r2SCAN with HSE06 band edges predicts that Pt vacancy in PtN2 (Pa-3) (in equilibrium with the phases into which the crystal would decompose) (remark: further charges may be stable) has a formation energy (EF = Eg/2) of 3.99 eV.
PET-OMAD-S (machine-learned potential) gives Cd2SeTe (Pmn21) a Tr(κL)/3 at room temperature of 4.302 W/m-K and an average lattice thermal conductivity of the isotopically pure crystal at room temperature of 4.345 W/m-K.
HSE06+D3(BJ) predicts that Au2BrI (P-421m) (+1% uniaxial strain along [110], other dimensions held) has a frequency of the lowest Γ-point optical mode (negative values denote imaginary frequencies) of 23.14 cm-1.
DFT-r2SCAN gives LaZn9Al2 (I41/amd) a modulus of rigidity of 46.2 GPa, a Young's modulus of 118 GPa, a ν of 0.28, a D_calc of 6.67 g cm⁻³, a bulk modulus of elasticity of 87.8 GPa and a universal anisotropic index of 0.03.
DFT-r2SCAN predicts that Mn5Ge (Cmmm, orthorhombic) has a mean ε2 over 800–2500 nm (interband only, no Drude term) of 33.
B3PW91 predicts that SnGe4Se4Te (R3m, rhombohedral) has a calculated energy band gap of 0.87 eV.
DFT-r2SCAN gives AuIn3Sn (C2/m) a principal EFG component Vzz at the Sn site of -6.66 ×10²¹ V/m² and a Sn-site field-gradient asymmetry parameter of 0.43.
r2SCAN+rVV10 gives HgCo4Te4 (I4/mmm, tetragonal) a D_calc of 7.70 g cm⁻³, an energy above the convex hull of competing phases of 156 meV atom⁻¹, an energy of cohesion of 3.39 eV atom⁻¹ and a DOS at the Fermi level of 0.62 per eV per atom.
r2SCAN+U predicts that an YMnAlO5(100) slab (Pbam, orthorhombic) (terminated by 2 O, with Y beneath) has a calculated Eg(surface) of 2.16 eV.
DFT-r2SCAN gives NaVO2F2 (P2_1, monoclinic) a bulk-to-shear modulus ratio of 2.22, a longitudinal sound velocity vL of 5.02 km/s, a sound velocity vT (shear mode) of 2.66 km/s, a mean sound velocity vm of 2.98 km/s, a TD of 380 K and a κph,min of 1.1 W/m-K.
DFT-HSE06 predicts that K2CoI5 (I4mm) has a calculated band gap in one spin channel of 2.64 eV.
r2SCAN shifted to the HSE06 gap+SOC predicts that La3BiTe6 (Cmc2_1, orthorhombic) has a refractive index n (λ → ∞) of 3.30, a high-frequency dielectric constant ε∞ of 10.9, a real refractive index (589 nm) of 3.54, a static electronic birefringence of 0.399, a Δn at 589 nm of 0.091 and a lowest photon energy with direct absorption coefficient α_dir ≥ 1 μm⁻¹ of 1.09 eV.
DFT-r2SCAN predicts that C8H14CaN4O8S2 (P-1) has a r2SCAN band gap before spin-orbit correction of 3.36 eV.
DFT (LDA) predicts that FeMnO3 (P2_1/m, monoclinic) (P = 4 GPa) has a density of electronic states g(E) within roughly 0.2 eV on either side of the Fermi level of 0.452 states/eV per atom, a spin polarization around the Fermi energy of -78.00 % and a largest atomic spin magnetic moment of 3.635 Bohr magnetons.
r2SCAN+rVV10 predicts that C21H14BrFO2S (P-1, triclinic) has a density of states effective mass for electrons of 12 mₑ, a CB effective density of states at room temperature of 1e+21 cm^-3, an energy of the next conduction band above the lowest one of 0.08 eV, an effective mass of a hole (m*h) of 4.4 mₑ, a hole DOS mass mdh of 4.7 mₑ and a NV (300 K) of 2.5e+20 cm^-3.
MS0 predicts that SnGeSi2O8 (Immm) has a ΔEf of -2.20 eV atom⁻¹.
DFT-r2SCAN gives Ca2EuIrO6 (R-3) a principal EFG component Vzz at the Ca site of 3.51 ×10²¹ V/m², a Ca-site field-gradient asymmetry parameter of 0.00, a Ca quadrupolar coupling magnitude of 3.46 MHz, a max. NQR freq. (Ca) of 0.742 MHz, a principal EFG component Vzz at the O site of 7.15 ×10²¹ V/m² and an O-site field-gradient asymmetry parameter of 0.22.
DFT-r2SCAN predicts that WTiO4 (I41md) (+1.6% biaxial strain in the (001) plane) has a relative change in the (001) interplanar spacing of -1.667 %.
DFT-r2SCAN predicts that Sr2EuBiO6 (R-3) has an E_hull of 16 meV atom⁻¹, an energy of cohesion of 4.96 eV atom⁻¹, a D_calc of 6.84 g cm⁻³ and a formation energy per atom including spin-orbit coupling of -2.416 eV atom⁻¹.
DFT-PBEsol predicts that Rb2Ga2Br5Cl (P1, triclinic) has a ⟨ε∞⟩ of 3.045 and a n∞ (orientational average) of 1.745.
DFT-PBEsol predicts that TaNb2Rh3 (P4/mmm, tetragonal) has a density of electronic states g(E) within roughly 0.4 eV on either side of the Fermi level of 0.794 states/eV per atom.
DFT-PBEsol gives Zr2Sn (I4/mcm) a frequency of the lowest Γ-point optical mode (negative values denote imaginary frequencies) of 72.59 cm-1, an ab-plane electron-phonon resistivity at room temperature of 37.25 micro-ohm cm, a c-axis electron-phonon resistivity at room temperature of 17.97 micro-ohm cm, a λe-ph of 0.226 and an electron mean free path at room temperature of 8.335 nm.
HSE06, on the structure from r2SCAN+U predicts that GdTiMoO6 (P2_1/c, monoclinic) has a high-frequency dielectric constant ε∞ of 5.53.
HSE06+D3 predicts that TiPt2S3Se3 (P3m1) (+1.6% biaxial strain in the (0001) plane, other dimensions held) has a calculated Eg^dir of 0.927 eV, a strain energy Es of 6.221 meV atom⁻¹ and a mean biaxial stress (tension positive) of 3.043 GPa.
DFT-r2SCAN gives CuMn4GaSe8 (F-43m, cubic) a magnetic moment at the Cu site of -0.17 Bohr magnetons, a magnetic moment at the Mn site of 3.98 Bohr magnetons and a magnetic moment at the Ga site of 0.05 Bohr magnetons.
SCAN+rVV10 predicts that orthorhombic Sb2S3 has an atomic volume of 24.5 A^3/atom. Measurements on it find a volume of 24.25 Å³/atom (173 K, diffraction).
r2SCAN+U predicts that KFe4(PO4)3 (P2_1/c, monoclinic) has a CBM effective mass of 21.00 mₑ.
DFT-r2SCAN gives MnPt9Zn2 (P4/mmm) a Mn 3d PDOS per atom integrated over occupied states of 5.5, an occupied Mn 3d band center relative to the Fermi level of -2.90 eV, a Pt 5d PDOS per atom integrated over occupied states of 9.0, an occupied Pt 5d band center relative to the Fermi level of -3.41 eV, a Zn 3d PDOS per atom integrated over occupied states of 10 and an occupied Zn 3d band center relative to the Fermi level of -7.15 eV.
DFT-r2SCAN predicts that CoRh12Ir3 (P4/mmm, tetragonal) has a ΔEf of 0.00 eV atom⁻¹.
DFT-PBEsol predicts that Mg3Y6CuNi2 (Cmmm, orthorhombic) has a density of electronic states g(E) within roughly 0.4 eV on either side of the Fermi level of 0.803 states/eV per atom, a highest Γ-point phonon frequency of the simulation cell of 217.2 cm-1 and an energy relative to the composition-weighted average of MgY2Cu and MgY2Ni in their P4/mmm forms of -3.403 meV atom⁻¹.
DFT-r2SCAN predicts that GaAl2N3 (I-4m2) (at 1.5 GPa) has a (V − V0)/V0 of -0.730 %.
r2SCAN+U gives NaFe(SO4)F·2H2O (P21/m) a density of states effective mass for electrons of 32 mₑ, a CB effective density of states at room temperature of 4.6e+21 cm^-3, an E(next same-spin CB) − E(lowest CB) of 0.06 eV, a hole DOS mass mdh of 34 mₑ, a NV (300 K) of 5e+21 cm^-3 and a VB1–VB2 splitting in the spin channel of the VBM of 1.43 eV.